Computed values

With DFT (r2SCAN), we obtain for rock-salt InP in Fm-3m (remark: without LO-TO splitting) a highest zone-center phonon frequency of 158 cm⁻¹. As measured, InP (zincblende, F-43m) has a highest zone-centre phonon of 308.2 cm⁻¹ (4.2 K, quoted from earlier work). With DFT (r2SCAN), we obtain for orthorhombic PbBiFeTiO6 in Imm2 a net magnetic moment of 0.50 μB per atom. Calculations on trigonal Dy2Sc3S6 in P-31c with DFT (r2SCAN) yield a share of sunlight that a flat surface absorbs of 65 %, a transmittance of daylight through a film 200 nm thick of 5 % and a ratio of the second-greatest to the greatest of the three principal plasma energies of 1. With hybrid DFT (HSE06), we obtain for orthorhombic RbLiO in Pnma a calculated least direct gap of 3.85 eV, a density of 3.53 g/cm³ and an energy above competing phases of -5 meV/atom. Calculations on orthorhombic PtAg3 in Pmmm with DFT (PBEsol) yield a lowest optical phonon at the zone centre (negative if imaginary) of 76.62 cm⁻¹, an electron-phonon coupling constant λ of 0.153 and an electrons' mean free path at 300 K of 32.49 nm. With r²SCAN+rVV10, we obtain for orthorhombic silver tetrachloroaluminate in Pmn2_1 a formation energy of -1.45 eV per atom. Calculations on tetragonal Ti2MoCN2 in I4/mmm with DFT (PBEsol) yield a formation energy of -1.23 eV per atom. Calculations on cubic Ba3CdF8 in Pm-3m with DFT (PBEsol) yield an elastic Debye temperature of 264.5 K.